DFT-HSE06 run on Ti5W in Cmmm finished: V/N = 17.0 Å^3/atom
r²SCAN+rVV10 run on C10H12N2O3S in P-1 finished: V/N = 9.4 Å^3/atom
DFT-r2SCAN run on CoZn2Sn in P42/mnm finished: V/N = 17.0 Å^3/atom
r²SCAN+U run on Co2(TeO3)F2 in Pnma finished: V/N = 12.6 Å^3/atom [experiment: volume = 12.46 Å³/atom (293 K, diffraction)]
r²SCAN+rVV10 run on Pb0.364Mg0.636S in Fm-3m, random alloy finished: V/N = 20.9 Å^3/atom
DFT (LDA) run on ordered Al1.5Ga0.5CO in Fmm2 finished: V/N = 11.1 Å^3/atom
DFT-r2SCAN run on SrZn4Ga3 in P4/mmm finished: V/N = 19.0 Å^3/atom
r²SCAN+rVV10 run on Na4LiPa3Te8 in R-3m finished: V/N = 31.3 Å^3/atom
DFT-r2SCAN run on Mg8Pd2Ag in Cm finished: V/N = 19.1 Å^3/atom
DFT-r2SCAN run on MgRh2Si in Fm-3m finished: V/N = 13.2 Å^3/atom
DFT-r2SCAN run on HfTa9O25 in P-1 finished: V/N = 12.2 Å^3/atom
DFT-PBEsol run on ZrNi2In5 in I4/mmm finished: V/N = 18.3 Å^3/atom
DFT-r2SCAN run on Nb3Rh in Pm-3n, +1.5% biaxial strain in the (001) plane finished: V/N = 17.4 Å^3/atom [experiment: unstrained Nb3Rh (Pm-3n): volume = 16.73 Å³/atom (diffraction)]
DFT-r2SCAN run on TmYMn2C2 in P-4m2 finished: V/N = 16.1 Å^3/atom
DFT (LDA) run on PoTeSe4 in C2 (remark: doubtful: it relaxed to a cell whose proportions differ from the given one's by over 8%) finished: V/N = 26.3 Å^3/atom
DFT-HSE06 run on ordered PbMgS0.5Se1.5 in P4mm, 1.5 GPa finished: V/N = 24.0 Å^3/atom